Formula; Space group; Case; Theory; Remark; Calculated band gap E_g [eV]; experimental value
RbAgBi2Se4; R-3m; -; an optimally tuned hybrid with spin-orbit coupling; -; 0.77; -
Na2BaUOS4; Pm; -; HSE; -; 1.65; -
Sr3I6Br2; C2/m; -; HSE; -; 3.05; -
BaGaAlTe4; P4/nbm; -; G0W0 with spin-orbit coupling; -; 1.91; -
Mg2Mn3Ge3; P63/mcm; -; r²SCAN; -; 0.00; -
CuGaSnS4; I-4; -; DD-r2SCANH with spin-orbit coupling; -; 2.22; -
LiMgF3; C2/m; -; PBE0; -; 9.81; -
SrAgTeF; P4/nmm; -; DD-r2SCANH with spin-orbit coupling; -; 2.56; -
Li2ZrN2; P-3m1; -; HSE06@PBE; -; 2.92; -
3R-WS2; R3m; ultrathin sheet, number of layers: 2; HSE; -; 1.99; WS2 (R3m): optical gap 2.02 eV (film, 1 layer, photoluminescence band centre)
Ga4AsSb3; Cm; at 0.5 GPa; LAK; -; 0.36; GaAs0.25Sb0.75 (alloy, F-43m) at ambient pressure: band gap 0.68 eV (polycrystal, 300 K, optical)
beta-cristobalite SiO2; I-42d; biaxial ε_∥ = +2.25%, (001) plane; HSE06@PBE; -; 7.58; unstrained SiO2 (phase not stated): band gap 9.0 eV (indirect)
Nd4Cu3Sb4As4; P-42m; -; r²SCAN; 4f levels left out; 0.00; -
CaBe2Cl6; C2/c; -; HSE; -; 6.96; -
hexagonal GaN; -; uniaxial strain ∥ [0001]: -2%; HSE06@PBE; -; 3.26; unstrained GaN (hexagonal, P63mc): band gap 3.4 eV
antifluorite Na2Te; -; -; GW (G0W0@PBE); -; 3.56; -
WSSe; P-3m1; uniaxial strain ∥ [11-20]: -0.75%; GW (G0W0@PBE); -; 1.13; WSSe (P3m1): optical gap 1.89 eV (film, 1 layer, 4 K, reflectance contrast and photoluminescence)
ScRh6As4; P-6m2; -; r²SCAN; -; 0.00; -
Mo2AsN; P-6m2; -; GGA-PBE; -; 0.00; -
SiC; P3m1; biaxial ε_∥ = -0.75%, (0001) plane; PBE0@PBE; -; 1.94; unstrained SiC (α (mainly 6H), P63mc): band gap 2.86 eV (298 K)
CuZn2AlS4; I-42m; -; HSE; -; 3.02; -
NaMnFeO4; P-1; -; r2SCAN+U; -; 1.81; -
BiInTe3; C2/m; -; HSE; -; 0.00; -
Be2TaN2; P-3m1; -; r²SCAN; -; 0.00; -
Ge2TeI2; P-3m1; -; an optimally tuned hybrid with spin-orbit coupling; -; 1.42; -
MoGeSi; Cmmm; (0 1 0) surface plane, 8.1 Å thick; GGA-PBEsol; -; 0.00; -
LiRuGa2; Fm-3m; -; rev-vdW-DF2; -; 0.00; -
BeCO3; P3121; -; HSE; -; 8.11; -
NaMnF3; P1; -; HSE; -; 4.53; -
cubic BAs; -; 12 GPa; GW (G0W0@PBE); -; 1.70; BAs (zincblende, F-43m) at ambient pressure: band gap 1.82 eV
Ge2SeCl2; P-3m1; -; HSE; -; 1.86; -
hexagonal Li3P; P63/mmc; biaxial ε_∥ = +2%, (0001) plane; GW (G0W0@PBE); -; 1.55; -